First-principles data

Formula & Symmetry & System & Functional & Volume [Å³/atom] & observed \\
\hline
CaCoSb2 & P4/nmm & at 2 GPa & DFT-PBEsol & 22 & - \\
MnFeAs & P-62m & - & DFT-r2SCAN & 14 & volume 13.38 Å³/atom (diffraction) \\
CuAu2Zn6 & C2/m & - & DFT-r2SCAN & 14 & - \\
Ag2In2SnSb & P-4m2 & - & HISS & 25 & - \\
LuHfPd2 & Pm & - & DFT-PBEsol & 19 & - \\
SrAl2Te4 & Fddd & - & r2SCAN+rVV10 & 33 & - \\
CaAg6O8 & Fm-3m & - & DFT-r2SCAN & 16 & - \\
Ca4AuCu & I422 & -2% biaxial strain in the (001) plane & DFT-HSE06 & 29 & - \\
Rb3NaIrO4 & C2/c & - & DFT-r2SCAN & 21 & - \\
Rh3Ru & Pm-3m & - & OFR2 & 14 & - \\
Si3CCl7 & C2/c & - & r2SCAN+rVV10 & 25 & - \\
La5CoSi2 & Pbam & - & DFT-r2SCAN & 28 & - \\
PtTe5 & P2/m & - & SevenNet-l3i5 (machine-learned potential) & 30 & - \\
NiGeAs & Pmn21 & - & DFT-r2SCAN & 16 & - \\
La8FeCo2 & C2/m & - & DFT-r2SCAN & 32 & - \\
LaPd6Si3 & Cmcm & - & DFT-r2SCAN & 16 & - \\
La6InAgZn4 & I4/mmm & - & r2SCAN+SOC & 27 & - \\
MgHfN2 & R-3m & at 10 GPa & SCAN0 & 10 & - \\
Rb2GaTiCl6 & C2/m & - & r2SCAN+U+rVV10 & 28 & - \\
Hf2Mn & Fd-3m & - & DFT-r2SCAN & 19 & - \\
FeP3N6 & P42/nmc & - & r2SCAN+rVV10 & 11 & - \\
PtCuIn4 & P4/mmm & - & DFT-r2SCAN & 21 & - \\
Y2Ni4AlGe3 & P-4m2 & -1.5% uniaxial strain along [100] & DFT-r2SCAN & 16 & - \\
PbFCl-type lanthanum fluoride selenide & P4/nmm & - & rev-vdW-DF2 & 21 & - \\
C8H20Cu2I2N4S4 & P-1 & - & r2SCAN+D3(BJ) & 12 & volume 12.75 Å³/atom (296 K, diffraction) \\
As3SbSTe5 & R3m & - & rev-vdW-DF2 & 27 & - \\
carbon disulfide & Cmce & at 1 GPa & DFT (LDA) & 20 & - \\
V12Si3As & Pmmm & - & DFT-r2SCAN & 13 & - \\
BaSrCaFeO6 & P42/mmc & - & DFT-r2SCAN & 13 & - \\
CaAg2In & I4/mmm & - & GAM & 23 & - \\
AgCuFeO2ClF & P4/nmm & - & r2SCAN+U & 14 & - \\
GePb3C3Sn & R3m & - & DFT (LDA) & 20 & - \\